First-principles data

Crystal, Space group, Case, Method, Result, expt.
Ga3MgSc, Cmcm, -, r2SCAN meta-GGA, "electrons per atom (filled shells, Sc 3d) 2.0; band centre from the Fermi level (filled shells, Sc 3d) -1.95 eV; electrons per atom (filled shells, Ga 4s) 1.1; band centre from the Fermi level (filled shells, Ga 4s) -7.19 eV; electrons per atom (filled shells, Ga 4p) 2.5; band centre from the Fermi level (filled shells, Ga 4p) -3.56 eV", -
SiTe, Cmc21, -, HSE06 with spin–orbit coupling, undoped carriers of each sign (600 K) 1.1e+16 per cm³; undoped carriers of each sign (900 K) 4.1e+17 per cm³, -
ZnBaP2O7, P-1, at 300 kelvin, r2SCAN meta-GGA, frequency below which heat is carried (50%) 50 cm-1; frequency below which heat is carried (90%) 188 cm-1, -
Ba2Ag2CoO2Se2, I4/mmm, -, DFT (PBEsol), density of states within about 0.2 eV of the Fermi level 0.422 states/eV per atom; spin polarisation near the Fermi level -77.85 %; largest spin moment on one atom 2.002 μB, "ordered moment 3.97 μB (for Co, 5 K, powder neutron diffraction)"